PBEsol gives TiW3 (Pm-3n) a lowest optical-branch frequency at the BZ center (negative for an imaginary mode) of 93.74 cm-1, an isotropically averaged linear thermal expansion coefficient (TEC) at 300 K of 5.477 10⁻⁶/K, a Grüneisen parameter at 300 K of 1.700, an isobaric heat capacity at 300 K of 97.16 J/(mol K) and a standard entropy at 298.15 K of 134.96 J/(mol K).

r2SCAN gives In3PAsSb (Cm) a lowest optical-branch frequency at the BZ center (negative for an imaginary mode) of 47.20 cm-1, an isotropically averaged linear thermal expansion coefficient (TEC) at 300 K of 5.018 10⁻⁶/K, a Grüneisen parameter at 300 K of 0.628, an isobaric heat capacity at 300 K of 141.66 J/(mol K) and a standard entropy at 298.15 K of 229.80 J/(mol K).

PET-OMAD-S (machine-learned potential) predicts that SnMgCa (Pnma) has a lowest optical-branch frequency at the BZ center (negative for an imaginary mode) of 58.05 cm-1, an isotropically averaged linear thermal expansion coefficient (TEC) at 300 K of 18.83 10⁻⁶/K, a Grüneisen parameter at 300 K of 1.508, an isobaric heat capacity at 300 K of 73.23 J/(mol K) and a standard entropy at 298.15 K of 109.41 J/(mol K).

r2SCAN predicts that C40 CrSi2 (P6222) has a lowest optical-branch frequency at the BZ center (negative for an imaginary mode) of 210.6 cm-1, an isotropically averaged linear thermal expansion coefficient (TEC) at 300 K of 7.292 10⁻⁶/K, an α⊥c(300 K) of 7.804 10⁻⁶/K, a CTE ∥ c at 300 K of 6.268 10⁻⁶/K, a Grüneisen parameter at 300 K of 1.669 and an isobaric heat capacity at 300 K of 60.81 J/(mol K). In the lab, it shows a linear thermal expansion coefficient of 13 10⁻⁶/K (hexagonal), a linear thermal expansion coefficient of 9.2 10⁻⁶/K (in the basal plane, 293 to 873 K), a linear thermal expansion coefficient of 7.4 10⁻⁶/K (along c, 293 to 873 K), a Grüneisen parameter of 2 (295 K, approximate) and a heat capacity of 58.8 J/(mol K) (298 K).

r2SCAN predicts that InAuZr (F-43m) has a lowest optical-branch frequency at the BZ center (negative for an imaginary mode) of 153.9 cm-1, an isotropically averaged linear thermal expansion coefficient (TEC) at 300 K of 8.343 10⁻⁶/K, a Grüneisen parameter at 300 K of 1.688, an isobaric heat capacity at 300 K of 72.84 J/(mol K) and a standard entropy at 298.15 K of 112.74 J/(mol K).

r2SCAN predicts that ZrGe2O6 (P-31m) has a lowest optical-branch frequency at the BZ center (negative for an imaginary mode) of 195.8 cm-1, an isotropically averaged linear thermal expansion coefficient (TEC) at 300 K of 4.399 10⁻⁶/K, a Grüneisen parameter at 300 K of 1.095, an isobaric heat capacity at 300 K of 160.65 J/(mol K) and a standard entropy at 298.15 K of 134.28 J/(mol K).

r2SCAN gives PtTe2 (Pa-3) a lowest optical-branch frequency at the BZ center (negative for an imaginary mode) of 51.64 cm-1, an isobaric heat capacity at 300 K of 75.00 J/(mol K) and a standard entropy at 298.15 K of 137.49 J/(mol K). In experiments on PtTe2 (P-3m1), the standard entropy is 122 J/(mol K) (298.15 K, relaxation and adiabatic calorimetry from 2 K). In experiments on PtTe2 (moncheite, P-3m1), the heat capacity is 75.4 J/(mol K) (298 K).

PET-OMAD-S (machine-learned potential) predicts that MgSO4 (Cmcm) has a lowest optical-branch frequency at the BZ center (negative for an imaginary mode) of 150.0 cm-1, an isotropically averaged linear thermal expansion coefficient (TEC) at 300 K of 13.52 10⁻⁶/K, a Grüneisen parameter at 300 K of 1.090, an isobaric heat capacity at 300 K of 97.86 J/(mol K) and a standard entropy at 298.15 K of 90.36 J/(mol K). Measurements on it find a linear thermal expansion coefficient of 12.5 10⁻⁶/K (300 K, neutron powder diffraction). Measurements on MgSO4 (orthorhombic) find a standard entropy of 91.6 J/(mol K) (298 K). Measurements on MgSO4 (phase not stated) find a heat capacity of 23.06 cal/(mol K) (298 K).

PET-OMAD-S (machine-learned potential) predicts that scheelite-type ZrGeO4 (pressurized to 10 GPa) has a lowest optical-branch frequency at the BZ center (negative for an imaginary mode) of 161.1 cm-1, an isotropically averaged linear thermal expansion coefficient (TEC) at 300 K of 3.473 10⁻⁶/K, a Grüneisen parameter at 300 K of 0.923, an isobaric heat capacity at 300 K of 106.08 J/(mol K) and a standard entropy at 298.15 K of 92.64 J/(mol K).

PET-OMAD-S (machine-learned potential) predicts that α-SnS (Pnma) (pressurized to 1.5 GPa) has a lowest optical-branch frequency at the BZ center (negative for an imaginary mode) of 36.59 cm-1, an isotropically averaged linear thermal expansion coefficient (TEC) at 300 K of 13.16 10⁻⁶/K, a Grüneisen parameter at 300 K of 1.123, an isobaric heat capacity at 300 K of 48.12 J/(mol K) and a standard entropy at 298.15 K of 76.70 J/(mol K). Experimentally, SnS (Pnma) at ambient pressure has a heat capacity of 49.25 J/(mol K) (298 K) and a standard entropy of 77 J/(mol K) (298 K, marked uncertain). Experimentally, SnS (α, Pnma) at ambient pressure has a linear thermal expansion coefficient of 14.1 10⁻⁶/K (300 K, average over axes).

r2SCAN predicts that YHfB4 (Pmmm) has a lowest optical-branch frequency at the BZ center (negative for an imaginary mode) of 177.7 cm-1, an isotropically averaged linear thermal expansion coefficient (TEC) at 300 K of 5.663 10⁻⁶/K, a Grüneisen parameter at 300 K of 1.360, an isobaric heat capacity at 300 K of 102.96 J/(mol K) and a standard entropy at 298.15 K of 87.48 J/(mol K).

r2SCAN gives WP2 (C2/m) a lowest optical-branch frequency at the BZ center (negative for an imaginary mode) of 142.1 cm-1, an isotropically averaged linear thermal expansion coefficient (TEC) at 300 K of 6.245 10⁻⁶/K, a Grüneisen parameter at 300 K of 1.514, an isobaric heat capacity at 300 K of 65.25 J/(mol K) and a standard entropy at 298.15 K of 67.89 J/(mol K).

PET-OMAD-S (machine-learned potential) gives MgS (P63mc) (starting from the P63mc structure) a lowest optical-branch frequency at the BZ center (negative for an imaginary mode) of 42.06 cm-1, an isotropically averaged linear thermal expansion coefficient (TEC) at 300 K of 4.341 10⁻⁶/K, an α⊥c(300 K) of 6.375 10⁻⁶/K, a CTE ∥ c at 300 K of 0.272 10⁻⁶/K, a Grüneisen parameter at 300 K of 0.446 and an isobaric heat capacity at 300 K of 44.12 J/(mol K). Measurements on MgS (Fm-3m) find a heat capacity of 45.6 J/(mol K) (298.15 K, evaluated compilation). Measurements on MgS (cubic, Fm-3m) find a linear thermal expansion coefficient of 14.6 10⁻⁶/K.

PBEsol predicts that NiIrMo2 (Pmmm) has a lowest optical-branch frequency at the BZ center (negative for an imaginary mode) of 133.8 cm-1, an isotropically averaged linear thermal expansion coefficient (TEC) at 300 K of 7.004 10⁻⁶/K, a Grüneisen parameter at 300 K of 2.170, an isobaric heat capacity at 300 K of 97.28 J/(mol K) and a standard entropy at 298.15 K of 127.04 J/(mol K).

PBEsol gives SrMg3 (Fm-3m) a lowest optical-branch frequency at the BZ center (negative for an imaginary mode) of 152.2 cm-1, an isotropically averaged linear thermal expansion coefficient (TEC) at 300 K of 26.92 10⁻⁶/K, a Grüneisen parameter at 300 K of 1.559, an isobaric heat capacity at 300 K of 100.96 J/(mol K) and a standard entropy at 298.15 K of 151.92 J/(mol K).

PBEsol predicts that Ag2CO3 (P21/m) has a lowest optical-branch frequency at the BZ center (negative for an imaginary mode) of 18.52 cm-1, an isotropically averaged linear thermal expansion coefficient (TEC) at 300 K of 23.52 10⁻⁶/K, a Grüneisen parameter at 300 K of 1.429, an isobaric heat capacity at 300 K of 109.86 J/(mol K) and a standard entropy at 298.15 K of 160.38 J/(mol K). When it is measured, the heat capacity is 112.3 J/(mol K) (298.15 K, evaluated compilation) and the standard entropy is 167.4 J/(mol K) (298 K).

r2SCAN gives WTi (Cmmm) a lowest optical-branch frequency at the BZ center (negative for an imaginary mode) of 148.5 cm-1, an isotropically averaged linear thermal expansion coefficient (TEC) at 300 K of 6.482 10⁻⁶/K, a Grüneisen parameter at 300 K of 1.588, an isobaric heat capacity at 300 K of 49.14 J/(mol K) and a standard entropy at 298.15 K of 66.50 J/(mol K).

PET-OMAD-S (machine-learned potential) predicts that GaAlSe3 (R3c) has a lowest optical-branch frequency at the BZ center (negative for an imaginary mode) of 77.21 cm-1, an isotropically averaged linear thermal expansion coefficient (TEC) at 300 K of 11.93 10⁻⁶/K, a Grüneisen parameter at 300 K of 1.446, an isobaric heat capacity at 300 K of 119.20 J/(mol K) and a standard entropy at 298.15 K of 170.60 J/(mol K).

PET-OMAD-S (machine-learned potential) predicts that WYN3 (P21/m) has a lowest optical-branch frequency at the BZ center (negative for an imaginary mode) of 87.21 cm-1, an isotropically averaged linear thermal expansion coefficient (TEC) at 300 K of 11.78 10⁻⁶/K, a Grüneisen parameter at 300 K of 1.419, an isobaric heat capacity at 300 K of 93.50 J/(mol K) and a standard entropy at 298.15 K of 101.00 J/(mol K).

r2SCAN gives CuPdYMg (F-43m) a lowest optical-branch frequency at the BZ center (negative for an imaginary mode) of 79.41 cm-1, an isotropically averaged linear thermal expansion coefficient (TEC) at 300 K of 17.02 10⁻⁶/K, a Grüneisen parameter at 300 K of 1.985, an isobaric heat capacity at 300 K of 100.36 J/(mol K) and a standard entropy at 298.15 K of 163.48 J/(mol K).

PET-OMAD-S (machine-learned potential) predicts that AlMo (P4/nmm) has a lowest optical-branch frequency at the BZ center (negative for an imaginary mode) of 187.7 cm-1, an isotropically averaged linear thermal expansion coefficient (TEC) at 300 K of 7.642 10⁻⁶/K, a Grüneisen parameter at 300 K of 1.577, an isobaric heat capacity at 300 K of 45.12 J/(mol K) and a standard entropy at 298.15 K of 49.44 J/(mol K).

r2SCAN predicts that SrPtO3 (Cmcm) has a lowest optical-branch frequency at the BZ center (negative for an imaginary mode) of 106.8 cm-1, an isotropically averaged linear thermal expansion coefficient (TEC) at 300 K of 6.875 10⁻⁶/K, a Grüneisen parameter at 300 K of 1.292, an isobaric heat capacity at 300 K of 97.70 J/(mol K) and a standard entropy at 298.15 K of 99.70 J/(mol K).

PET-OMAD-S (machine-learned potential) predicts that SiGe (I212121) has a lowest optical-branch frequency at the BZ center (negative for an imaginary mode) of 92.18 cm-1, an isotropically averaged linear thermal expansion coefficient (TEC) at 300 K of 3.407 10⁻⁶/K, a Grüneisen parameter at 300 K of 0.461, an isobaric heat capacity at 300 K of 43.32 J/(mol K) and a standard entropy at 298.15 K of 52.84 J/(mol K).

r2SCAN gives Mg2Si2P3As (C2) a lowest optical-branch frequency at the BZ center (negative for an imaginary mode) of 114.2 cm-1, an isotropically averaged linear thermal expansion coefficient (TEC) at 300 K of 3.855 10⁻⁶/K, a Grüneisen parameter at 300 K of 0.535, an isobaric heat capacity at 300 K of 168.72 J/(mol K) and a standard entropy at 298.15 K of 185.60 J/(mol K).

r2SCAN predicts that scheelite-type MoBaO4 (I41/a) has a lowest optical-branch frequency at the BZ center (negative for an imaginary mode) of 76.98 cm-1, an isotropically averaged linear thermal expansion coefficient (TEC) at 300 K of 11.94 10⁻⁶/K, a Grüneisen parameter at 300 K of 1.186, an isobaric heat capacity at 300 K of 117.42 J/(mol K) and a standard entropy at 298.15 K of 149.28 J/(mol K). Experiment gives MoBaO4 (I41/a) a linear thermal expansion coefficient of 8.53 10⁻⁶/K (powder, 298 to 1273 K, high-temperature X-ray diffraction), a heat capacity of 114.7 J/(mol K) (298 K) and a standard entropy of 142 J/(mol K) (precipitated).

PET-OMAD-S (machine-learned potential) predicts that Be3N2 (P63/mmc) has a lowest optical-branch frequency at the BZ center (negative for an imaginary mode) of 236.6 cm-1, an isotropically averaged linear thermal expansion coefficient (TEC) at 300 K of 4.043 10⁻⁶/K, an α⊥c(300 K) of 7.666 10⁻⁶/K, a CTE ∥ c at 300 K of -3.205 10⁻⁶/K, a Grüneisen parameter at 300 K of 0.809 and an isobaric heat capacity at 300 K of 67.25 J/(mol K). Experiment gives Be3N2 (Ia-3) a linear thermal expansion coefficient of 2.5 10⁻⁶/K. Experiment gives Be3N2 (α, Mn2O3 type, Ia-3) a heat capacity of 67.2 J/(mol K).

PBEsol gives ordered Al0.4In0.6N (Imm2) a lowest optical-branch frequency at the BZ center (negative for an imaginary mode) of 86.41 cm-1, an isotropically averaged linear thermal expansion coefficient (TEC) at 300 K of 3.452 10⁻⁶/K, a Grüneisen parameter at 300 K of 0.732, an isobaric heat capacity at 300 K of 36.12 J/(mol K) and a standard entropy at 298.15 K of 36.08 J/(mol K).

PBEsol gives ScAlO3 (R3c) a lowest optical-branch frequency at the BZ center (negative for an imaginary mode) of 237.2 cm-1, a mean electronic dielectric constant ε∞ of 4.242, an isotropically averaged linear thermal expansion coefficient (TEC) at 300 K of 5.603 10⁻⁶/K, a Grüneisen parameter at 300 K of 1.014, an isobaric heat capacity at 300 K of 89.15 J/(mol K) and a standard entropy at 298.15 K of 68.75 J/(mol K). In the lab, ScAlO3 (Pnma) shows a linear thermal expansion coefficient of 9 10⁻⁶/K (283 to 1373 K, high-temperature X-ray powder diffraction).

PET-OMAD-S (machine-learned potential) predicts that AuSr2As (Fm-3m) has a lowest optical-branch frequency at the BZ center (negative for an imaginary mode) of 62.64 cm-1, an isotropically averaged linear thermal expansion coefficient (TEC) at 300 K of 19.86 10⁻⁶/K, a Grüneisen parameter at 300 K of 1.763, an isobaric heat capacity at 300 K of 101.04 J/(mol K) and a standard entropy at 298.15 K of 192.24 J/(mol K).

PET-OMAD-S (machine-learned potential) gives half-Heusler ScPdBi (F-43m) a lowest optical-branch frequency at the BZ center (negative for an imaginary mode) of 149.2 cm-1, an isotropically averaged linear thermal expansion coefficient (TEC) at 300 K of 11.54 10⁻⁶/K, a Grüneisen parameter at 300 K of 1.772, an isobaric heat capacity at 300 K of 72.99 J/(mol K) and a standard entropy at 298.15 K of 112.80 J/(mol K).

PBEsol gives Ru a lowest optical-branch frequency at the BZ center (negative for an imaginary mode) of 196.4 cm-1, an isotropically averaged linear thermal expansion coefficient (TEC) at 300 K of 5.774 10⁻⁶/K, an α⊥c(300 K) of 5.195 10⁻⁶/K, a CTE ∥ c at 300 K of 6.931 10⁻⁶/K, a Grüneisen parameter at 300 K of 2.061 and an isobaric heat capacity at 300 K of 23.77 J/(mol K). In the lab, Ru (P63/mmc) shows a linear thermal expansion coefficient of 6.4 10⁻⁶/K (polycrystal, 298 K, CRC Handbook value), a linear thermal expansion coefficient of 6.7 10⁻⁶/K (hcp, in the basal plane, 300 K), a linear thermal expansion coefficient of 8.63 10⁻⁶/K (hexagonal, along c, 298 K) and a heat capacity of 23.3 J/(mol K) (cph, 273 K).

PBEsol predicts that Al2Te3 (Imm2) has a lowest optical-branch frequency at the BZ center (negative for an imaginary mode) of 33.34 cm-1, an isotropically averaged linear thermal expansion coefficient (TEC) at 300 K of 9.524 10⁻⁶/K, a Grüneisen parameter at 300 K of 0.607, an isobaric heat capacity at 300 K of 116.55 J/(mol K) and a standard entropy at 298.15 K of 193.25 J/(mol K). When Al2Te3 (phase not stated) is measured, the heat capacity is 121.2 J/(mol K) (298 K).